| Formula | Symmetry | System | Functional | Remark | Result | measured |
|---|---|---|---|---|---|---|
| β-gallium oxide | C2/m | substitutional silicon on the gallium site complexed with substitutional indium on the gallium site | HSE06 | - | binding energy Eb for (In_Ga–Si_Ga)^{•} formed from In_Ga^{×} + Si_Ga^{•} (> 0 is attractive) 0.08 eV | - |
| B2Rh3Sc | P6/mmm | - | r2SCAN | - | Vzz(Sc) 0.44 ×10²¹ V/m²; EFG asymmetry parameter η at the Sc site 0.03; magnitude of the Sc quadrupole coupling constant 2.36 MHz; max. NQR freq. (Sc) 0.506 MHz; Vzz(Rh) 3.65 ×10²¹ V/m²; EFG asymmetry parameter η at the Rh site 0.20 | - |
| LaOsGeSi | P21/m | - | r2SCAN | - | CIELAB lightness L* 72; CIELAB red-green coordinate a* -1; CIELAB b* 0.00; metric chroma C*ab 1 | - |
| 4H-silicon carbide | P6_3mc | substitutional boron on the silicon site complexed with substitutional boron on the silicon site | HSE06 | shallow levels aren't counted | highest stable q 0 e; lowest stable charge state -2 e | - |
| Sc5Te2 | Cmcm | - | r2SCAN | - | bulk modulus B0 70 GPa | - |
| BaPdZn2 | R-3m | - | r2SCAN | - | mean Bader basin volume V_Bader of Ba 30.6 Å^3; mean Bader basin volume V_Bader of Pd 27.1 Å^3; mean Bader basin volume V_Bader of Zn 19.4 Å^3 | - |
| Ag2Ca6Mg | Immm | - | r2SCAN | - | bulk modulus B0 26 GPa | - |
| AsBa2SbSn | P2_1/m | - | r2SCAN + SOC | The undoped crystal's own electrons and holes change the coefficient by 10 μV/K or more up to 10¹⁹ per cm³ at 300 K, up to 10²⁰ at 600 K and up to 10²⁰ at 900 K, and the second set's often at heavier doping and lower temperature too. Those values, of which some even have their sign reversed, hang on the gap, and on giving electrons and holes the same relaxation time. r2SCAN usually makes a gap too narrow. HSE06 gives these bands a gap of 0.28 eV | thermopower S (undoped, T = 300 K) -131 μV/K; thermopower S (undoped, T = 600 K) -107 μV/K; thermopower S (undoped, T = 900 K) -105 μV/K | - |
| Ag2AuBa | R-3m | - | r2SCAN | - | Vzz(Ba) -7.00 ×10²¹ V/m²; EFG asymmetry parameter η at the Ba site 0.00; magnitude of the Ba quadrupole coupling constant 40.0 MHz; max. NQR freq. (Ba) 20.0 MHz; Vzz(Ag) 13.5 ×10²¹ V/m²; EFG asymmetry parameter η at the Ag site 0.00 | - |
| boron arsenate | F-43m | - | r2SCAN | - | lowest q = 0 optical phonon frequency ν_opt (minus sign if imaginary) -216.7 cm⁻¹; direction-averaged optical dielectric constant 2.366; polarization-averaged long-wavelength refractive index 1.538; birefringence n∥ − n⊥ relative to the optic axis 0.000 | BAsO4 (tetragonal, I-4): refractive index = 1.68 (at 589 nm) |
| Ca4Se5Zn | R-3m | - | r2SCAN | - | hole effective mass mh* harmonically averaged over directions 0.474 m₀ | - |
| Al13Au9Y4 | P-6m2 | - | r2SCAN | - | formation enthalpy -0.7 eV per atom | - |
| CaMg2Sn3 | Cmmm | - | r2SCAN | - | reflectance (λ = 450 nm) 68 %; reflectance (λ = 550 nm) 64 %; reflectance (λ = 633 nm) 70 %; reflectance (λ = 650 nm) 71 % | - |
| Ca3Mn3N5 | P-1 | - | r2SCAN | - | shear modulus of elasticity 47.9 GPa; Young's modulus E 124 GPa; transverse contraction ratio 0.30; volumetric mass density 4.01 g/cm³; bulk modulus 102 GPa; universal anisotropy 0.77 | - |
| FeSc6 | Pnma | - | r2SCAN | - | N(EF) 0.77 per eV per atom | - |
| α-PbO2-type germanium dioxide | - | at 300 K | r2SCAN | - | a-axis phonon thermal conductivity κph 30 W/mK; κ_lat (b axis) 25 W/mK; κL,c 31 W/mK | GeO2 (P42/mnm): thermal conductivity = 52.9 W/(m K) (film, 1100 nm, along c, 300 K, time-domain thermoreflectance) |
| Al3B8Co10 | Immm | - | r2SCAN | - | formation enthalpy -0.3 eV per atom | - |
| CuIrScTi | F-43m | - | r2SCAN | - | Sc 3d partial density of states at the Fermi level per eV per Sc atom 0.51; Ti 3d partial density of states at the Fermi level per eV per Ti atom 1.67; Ir 5d partial density of states at the Fermi level per eV per Ir atom 0.46; Cu 3d partial density of states at the Fermi level per eV per Cu atom 0.19 | - |
| post-perovskite CaO3Pt | - | - | r2SCAN + SOC | - | intrinsic Saa(900 K) -908 μV/K; undoped b-axis Seebeck coefficient at 900 K -1034 μV/K; intrinsic Seebeck coefficient along the c axis at 900 K 893 μV/K | - |
| BaCu2P2Sr | P-3m1 | - | r2SCAN | - | real part of the dielectric function at 633 nm 13; absorptive part ε2 of the complex permittivity for 633 nm light 7.8 | - |
| NiO6TeZr | P-31c | at 300 K | r2SCAN+U | - | cubic anharmonic force as a percentage of the harmonic force at classical thermal displacements 13; four-phonon percentage of the total scattering rate of heat-carrying phonons 9; coherences' conductivity κC as a percentage of total lattice thermal conductivity 8 | - |
| ClHgLaO2 | P2_1/m | - | r2SCAN | - | mean Bader basin volume V_Bader of La 19.3 Å^3; mean Bader basin volume V_Bader of Hg 21.7 Å^3; mean Bader basin volume V_Bader of O 13.8 Å^3; mean Bader basin volume V_Bader of Cl 29.1 Å^3 | - |
| Ge3O8Zn2 | C2/m | - | r2SCAN | - | percentage lattice strain Δa/a at 1% volume dilatation 0.47; percentage b-axis strain at 1% volumetric strain 0.27; percent expansion of the c axis for 1% volume expansion 0.25 | - |
| VW7 | P4/mmm | - | PBEsol | - | bulk modulus B0 310 GPa | - |
| Y2TaB6 | P6/mmm | - | r2SCAN | - | nearest-neighbour spacing d(B–B) 1.78 angstrom; Ta–B nearest-neighbor distance 2.54 angstrom; Y–B nearest-neighbor distance 2.63 angstrom | - |
| CsTe4 | P21/c | - | r2SCAN | - | unit-cell edge length a 8.046 angstrom; unit-cell edge length b 7.344 angstrom; lattice parameter c 14.44 angstrom | - |
| C28H34 | P-1 | - | r2SCAN+rVV10 | - | 24 component of the elastic stiffness tensor in Voigt notation 5.9 GPa; 25 component of the elastic stiffness tensor in Voigt notation 4.4 GPa; 26 component of the elastic stiffness tensor in Voigt notation 3.5 GPa; 34 component of the elastic stiffness tensor in Voigt notation 5.9 GPa; 35 component of the elastic stiffness tensor in Voigt notation 2.6 GPa; 36 component of the elastic stiffness tensor in Voigt notation 4.8 GPa | - |
| Sc2Ir2O7 | Fd-3m | - | HSE06 | - | maximum absolute local magnetic moment on Ir (atomic-sphere integration) 0.53 μB | - |
| Sr2Mo2CP2 | C2/m | - | MS-B86bl | - | density of states within about 0.2 eV of the Fermi energy 0.649 states/eV per atom | - |
| F5SbSn | Pbcm | - | r2SCAN+rVV10 | - | heat capacity per unit mass at constant volume and 298 K 0.465 J g⁻¹ K⁻¹ | - |
| HfPtRhSc | F-43m | - | r2SCAN | - | 11 component of the elastic stiffness tensor in Voigt notation 204 GPa; 12 component of the elastic stiffness tensor in Voigt notation 153 GPa; 44 component of the elastic stiffness tensor in Voigt notation 55.2 GPa | - |
| CaF2-type cobalt disilicide(110) surface | - | CoSi2-terminated, with CoSi2 beneath | r2SCAN | - | electron work function 5.0 eV | CoSi2 (Fm-3m): work function = 4.4 eV (approximate mid-value of reported values) |